PET-OMAD-S (machine-learned potential) predicts that fluorite-type nickel disilicide has a lowest optical phonon at the zone centre (negative if imaginary) of 312.6 cm⁻¹. r2SCAN fit to orders gives MnVF6 in R-3 (transition: Curie) a mean-field Curie temperature by the fit to orders of 189 K, a Curie-Weiss temperature by the fit to orders of 76 K, a magnon bandwidth by the fit to orders of 123 meV and a spin-wave stiffness by the fit to orders of 67 meV Å². r²SCAN gives tetragonal Br4Cu3H12N4 in I4/m a density of 3.26 g/cm³, an energy above competing phases of 37 meV/atom and a cohesive energy of 3.24 eV/atom. In experiments on Br4Cu3H12N4 (I4/mmm), the density is 3.12 g/cm³ (single crystal, X-ray density, X-ray diffraction). r²SCAN predicts that orthorhombic O3PoSr in Pnma has an energy of formation of -1.95 eV/atom. GGA-PBE predicts that hexagonal Al3Ho3NiSi2 in P-62m has a density of 6.83 g/cm³, an energy above competing phases of -27 meV/atom and a states at Fermi level of 0.42 per eV per atom. GGA-PBEsol predicts that the (001) rutile germania surface in P42/mnm (t_film = 5.8 Å) has a surface electron affinity of 5.93 eV. r²SCAN predicts that Cs2OsO4 in I-42d has an energy of formation of -1.49 eV/atom. PET-OMat-S (machine-learned potential) gives anatase (titania) (biaxially strained by +2% in the (001) plane) an energy relative to the unstrained cell of 8.143 meV/atom and a mean in-plane stress, positive in tension of 5.390 GPa. r²SCAN gives tetragonal HgNa2Sr2 in I4/mmm a width of the clear window above the lowest plasmon of 0.00 eV, a width of the hyperbolic range of photon energy of 0.00 eV, a chroma C* of 10, a lightness L* of 89, a redness a* of 1 and a yellowness b* of 10. r2SCAN+rVV10 gives tetragonal molybdenum(VI) tetrachloride oxide in I4 a volume of 23.0 Å³/atom. GGA-PBEsol gives rhombohedral MnTe2Zn in R3m (remark: not the ground state; doubtful: the moment doesn't fit the electron count, so bands are partly filled on this k-mesh) a largest spin moment on one atom of 4.211 μB. HSE gives monoclinic O8Te3 in C2 a calculated least direct gap of 3.39 eV. MEAM (force field) gives L10 iron platinum (biaxially strained by +1% in the (001) plane) a volume of 13.4 Å³/atom. In the lab, unstrained FePt (P4/mmm) shows a volume of 13.70 Å³/atom (diffraction). GGA-PBEsol predicts that β-sodium azide (at 1.5 gigapascals) has an elastic constant C11 of 42.05 GPa, an elastic constant C12 of 19.23 GPa, an elastic constant C13 of 28.32 GPa, an elastic constant C33 of 113.9 GPa and an elastic constant C44 of -7.85 GPa. PBE+D3 gives hexagonal close-packed aluminum a density of states within about 0.4 eV of the Fermi level of 0.400 states/eV per atom. PET-MAD-S 1.6 (machine-learned potential) predicts that beta-lithium antimonide (+1% axial strain in the [111] direction) has a volume of 17.6 Å³/atom. In experiments on unstrained Li3Sb (Fm-3m), the volume is 17.75 Å³/atom (diffraction).